Q: What does r2SCAN give for CuAl₂ intermetallic in P3̄m1?
A: The mean atomic volume is 14.3 Å^3/atom.
Experimentally, CuAl2 (I4/mcm) has a volume of 14.96 Å³/atom (diffraction).

Q: What does r2SCAN give for silver lutetium telluride (AgLuTe₂) in R3̄m?
A: The D_calc is 7.86 g/cm3, the decomposition energy ΔE_d (compound minus competing phases) is 64 meV per atom and the cohesive energy (E_coh) is 3.88 eV/atom.
As measured, AgLuTe2 (trigonal, CuScS2 type, P3m1) has a density of 8.06 g/cm³ (X-ray).